In the gas phase, Pr has a first ionization potential of 528 kJ/mol as a free atom.

The measured first ionization potential of Np is 605 kJ/mol.

Rh's first ionization potential is 720 kJ/mol.

What is the first ionization potential of Sc? It is 633 kJ/mol.